Task: estimate the r2SCAN result for Fe<sub>5</sub>CoPd<sub>2</sub> in R-3m.
Answer: D<sub>calc</sub> 8.88 g/cm3, energy of cohesion 4.54 eV/atom and N(E<sub>F</sub>) 0.847 per eV per atom

Task: estimate the r²SCAN+rVV10 result for AgInTeS in I2<sub>1</sub>2<sub>1</sub>2<sub>1</sub>.
Answer: D<sub>calc</sub> 5.59 g/cm3, energy relative to the most stable decomposition products 44 meV atom⁻¹ and energy of cohesion 3.26 eV/atom

Q: What does r²SCAN+rVV10 give for Rb<sub>3</sub>Bi<sub>2</sub>Br<sub>9</sub> in P1?
A: The D<sub>calc</sub> is 4.58 g/cm3.
Experimentally, Rb3Bi2Br9 (phase not stated) has a density of 4.51 g/cm³ (single crystal).

Q: What does r2SCAN give for Nb<sub>2</sub>Pt<sub>3</sub>Sn<sub>3</sub> in R3m?
A: The D<sub>calc</sub> is 11.38 g/cm3, the energy of cohesion is 5.40 eV/atom and the N(E<sub>F</sub>) is 0.31 per eV per atom.

Task: estimate the r²SCAN+U result for Cr<sub>4</sub>Sb<sub>3</sub>AsO<sub>16</sub> in Immm.
Answer: D<sub>calc</sub> 5.97 g/cm3 and energy relative to the most stable decomposition products 17 meV atom⁻¹

Q: What does r2SCAN give for boron oxide in I-43d?
A: The D<sub>calc</sub> is 3.14 g/cm3, the energy relative to the most stable decomposition products is 105 meV atom⁻¹ and the energy of cohesion is 6.62 eV/atom.
When B2O3 (amorphous, vitreous) is measured, the density is 1.8766 g/cm³ (273 K). When B2O3 (phase not stated) is measured, the cohesive energy is 3145.7 kJ/mol (298 K, standard enthalpy of atomisation).

Task: estimate the r2SCAN result for KMgIr<sub>4</sub>ZnAs<sub>2</sub> in P4/mmm (no spin).
Answer: D<sub>calc</sub> 10.56 g/cm3, energy of cohesion 4.59 eV/atom and N(E<sub>F</sub>) 0.41 per eV per atom

Q: What does r2SCAN give for YbAuBi in F-43m (no spin)?
A: The D<sub>calc</sub> is 11.84 g/cm3, the energy of cohesion is 3.38 eV/atom and the N(E<sub>F</sub>) is 0.21 per eV per atom.

Task: estimate the PBE result for TiNb<sub>2</sub>C in I4/mmm.
Answer: D<sub>calc</sub> 6.83 g/cm3, energy relative to the most stable decomposition products 215 meV atom⁻¹, energy of cohesion 7.01 eV/atom and N(E<sub>F</sub>) 1.09 per eV per atom

Task: estimate the r²SCAN+rVV10 result for LuAgSe<sub>2</sub> in R-3m.
Answer: D<sub>calc</sub> 7.94 g/cm3, energy relative to the most stable decomposition products 27 meV atom⁻¹ and energy of cohesion 4.60 eV/atom
Experimentally, LuAgSe2 (orthorhombic, AgErSe2 type, P212121) has a density of 7.64 g/cm³ (X-ray density).

Q: What does PBE give for NbNiSi in Pnma?
A: The D<sub>calc</sub> is 7.29 g/cm3, the energy relative to the most stable decomposition products is -99 meV atom⁻¹, the energy of cohesion is 6.17 eV/atom and the N(E<sub>F</sub>) is 0.66 per eV per atom.

Task: estimate the r2SCAN result for K2Sr(SeO4)2 in R-3m.
Answer: D<sub>calc</sub> 3.82 g/cm3, energy relative to the most stable decomposition products -15 meV atom⁻¹ and energy of cohesion 4.11 eV/atom

Q: What does r²SCAN+rVV10 give for Rb6PtS2 in Immm?
A: The D<sub>calc</sub> is 3.71 g/cm3 and the energy of cohesion is 2.72 eV/atom.

Task: estimate the r2SCAN result for MnHfO3 in R32.
Answer: D<sub>calc</sub> 7.72 g/cm3, energy relative to the most stable decomposition products 61 meV atom⁻¹ and energy of cohesion 6.60 eV/atom

Q: What does r2SCAN give for SnTe<sub>3</sub>O<sub>8</sub> in Ia-3?
A: The D<sub>calc</sub> is 5.87 g/cm3 and the energy of cohesion is 4.01 eV/atom.
In the lab, it shows a density of 6.04 g/cm³ (cubic, calculated from lattice parameter, X-ray density).

Task: estimate the r2SCAN result for Y6NiGaGe in Immm.
Answer: D<sub>calc</sub> 5.25 g/cm3, energy relative to the most stable decomposition products 43 meV atom⁻¹, energy of cohesion 4.51 eV/atom and N(E<sub>F</sub>) 0.86 per eV per atom

Q: What does r2SCAN give for NaCo(CO3)2 in R-3 (no spin)?
A: The D<sub>calc</sub> is 3.49 g/cm3 and the energy of cohesion is 5.35 eV/atom.

Task: estimate the r²SCAN+rVV10 result for Li2CdCl4 in Imma.
Answer: D<sub>calc</sub> 3.02 g/cm3, energy relative to the most stable decomposition products 5 meV atom⁻¹ and energy of cohesion 3.23 eV/atom

Task: estimate the r²SCAN+U result for SrLa<sub>3</sub>ZnNiO<sub>8</sub> in Cm.
Answer: D<sub>calc</sub> 6.71 g/cm3

Q: What does r2SCAN give for V2FePt3 in P4/nmm?
A: The D<sub>calc</sub> is 14.52 g/cm3, the energy relative to the most stable decomposition products is 17 meV atom⁻¹, the energy of cohesion is 5.75 eV/atom and the N(E<sub>F</sub>) is 0.70 per eV per atom.

Task: estimate the r2SCAN result for LiB3 in P6/mmm.
Answer: D<sub>calc</sub> 1.57 g/cm3, energy relative to the most stable decomposition products 41 meV atom⁻¹ and energy of cohesion 5.27 eV/atom

Task: estimate the r2SCAN result for Na<sub>2</sub>Mo<sub>5</sub>O<sub>14</sub> in Immm (no spin).
Answer: D<sub>calc</sub> 4.89 g/cm3, energy of cohesion 5.44 eV/atom and N(E<sub>F</sub>) 0.265 per eV per atom

Task: estimate the r²SCAN+rVV10 result for chalcopyrite lithium gallium telluride.
Answer: D<sub>calc</sub> 4.67 g/cm3, energy relative to the most stable decomposition products -20 meV atom⁻¹ and energy of cohesion 3.13 eV/atom

Task: estimate the PBEsol result for CsCl-type ruthenium aluminide.
Answer: D<sub>calc</sub> 8.068 g/cm3, mean nearest-neighbour distance 2.577 angstrom, lattice parameter along the a axis 2.976 angstrom and mean bond length between the Al site and its 12 nearest neighbours 2.710 angstrom
Experiment gives it a density of 7.95 g/cm³ (B2) and a = 2.992 Å (quoted from Fleischer et al.).

Task: estimate the r²SCAN+U result for AgNiF<sub>3</sub> in C2/m.
Answer: D<sub>calc</sub> 5.70 g/cm3 and energy relative to the most stable decomposition products 47 meV atom⁻¹

Q: What does r²SCAN+rVV10 give for NaNb2Se4 in P3m1?
A: The D<sub>calc</sub> is 5.69 g/cm3, the energy of cohesion is 4.73 eV/atom and the N(E<sub>F</sub>) is 0.49 per eV per atom.

Q: What does vdW-DF-cx give for AuCl in P42/ncm?
A: The D<sub>calc</sub> is 7.83 g/cm3 and the energy relative to the most stable decomposition products is 40 meV atom⁻¹.
In experiments on AuCl (I41/amd), the density is 7.6 g/cm³.

Task: estimate the r2SCAN result for TlScO<sub>2</sub> in Pmmn.
Answer: D<sub>calc</sub> 7.32 g/cm3, energy relative to the most stable decomposition products 72 meV atom⁻¹ and energy of cohesion 5.54 eV/atom

Task: estimate the r²SCAN+rVV10 result for Tl<sub>2</sub>ZrS<sub>3</sub> in P2<sub>1</sub>/m.
Answer: D<sub>calc</sub> 6.53 g/cm3, energy relative to the most stable decomposition products -19 meV atom⁻¹ and energy of cohesion 4.50 eV/atom

Task: estimate the r2SCAN result for AlGe<sub>3</sub>Si<sub>6</sub> in I-4m2.
Answer: D<sub>calc</sub> 3.22 g/cm3, energy relative to the most stable decomposition products 46 meV atom⁻¹, energy of cohesion 4.28 eV/atom and N(E<sub>F</sub>) 0.10 per eV per atom

Task: estimate the r2SCAN result for Pt4B in Pmma.
Answer: D<sub>calc</sub> 18.15 g/cm3, energy of cohesion 5.96 eV/atom and N(E<sub>F</sub>) 0.56 per eV per atom

Q: What does r2SCAN give for NbP3O10 in P1?
A: The D<sub>calc</sub> is 2.60 g/cm3, the energy relative to the most stable decomposition products is 77 meV atom⁻¹ and the energy of cohesion is 5.55 eV/atom.